Computed values

crystal, space group, case, theory, remark, result, experimental value
brannerite-type ZnV₂O₆, -, -, DFT-r2SCAN, -, maximum eigenvalue of the hole effective-mass tensor 3.78 m₀; energy separation between the highest and second-highest valence bands at the VBM k-point 0.87 eV; smallest splitting between the lowest and next conduction bands near the conduction band minimum 0.02 eV; minimum energy spacing between the highest and second-highest valence bands near the band edge 0.54 eV; energy separation between the CBM and the opposite-spin conduction band edge 0.00 eV; splitting between the spin-up and spin-down valence band maxima 0.00 eV, -
K₂Mn₃F₁₂, #160, -, r2SCAN+U, -, volumetric mass density 2.66 g/cm³; decomposition energy (negative if stable) 130 meV atom⁻¹, -
Cd(OH)Cl·4H₂O, #1, -, r2SCAN+rVV10, -, volumetric mass density 2.53 g/cm³; cohesive energy E_c 3.47 eV per atom, -
B₂NP, #8, -, PBE+D3(BJ), -, "isotropic shear modulus μ (Hill approximation) 111.2 GPa; VRH-averaged elastic modulus E 279.6 GPa; Poisson's ratio (Hill) 0.257; polycrystalline longitudinal sound velocity 10.83 km s⁻¹; speed of sound (shear waves, polycrystal) 6.200 km s⁻¹; Θ_D (elastic) 966.5 K", -
rock-salt BaS, #225, +0.75% biaxial strain in the (111) plane, revPBE, -, volume 34.6 Å3/atom, unstrained BaS (Fm-3m): volume 32.58 Å³/atom (diffraction)
Al₂S₃, #167, -, PET-OMAD-S (machine-learned potential), without LO-TO splitting, highest-frequency Γ mode without LO–TO splitting 405 1/cm, -
ScPd₂, #71, -, DFT-r2SCAN, -, volumetric mass density 8.57 g/cm³; cohesive energy E_c 4.88 eV per atom; DOS(E_F) 0.51 per eV per atom, -
CeMgF₆, #14, -, r2SCAN+U, -, calculated energy band gap 3.47 eV, -
NaSr, #63, -, DFT-PBE, -, volumetric mass density 1.97 g/cm³; decomposition energy (negative if stable) 34 meV atom⁻¹; cohesive energy E_c 1.32 eV per atom; DOS(E_F) 0.79 per eV per atom, -
Li₄CuF₇, #216, -, DFT-r2SCAN, -, volumetric mass density 2.71 g/cm³; decomposition energy (negative if stable) 47 meV atom⁻¹; cohesive energy E_c 4.01 eV per atom, -
cubic KCaF₃, -, -, DFT-PBEsol, -, "Poisson's ratio (Hill) 0.285; polycrystalline longitudinal sound velocity 5.813 km s⁻¹; speed of sound (shear waves, polycrystal) 3.189 km s⁻¹; Θ_D (elastic) 410.3 K", -
BaCu2S2, I4/mmm, -, r2SCAN+rVV10, -, volume 18.8 Å3/atom, BaCu2S2 (Pnma): volume 19.51 Å³/atom (diffraction)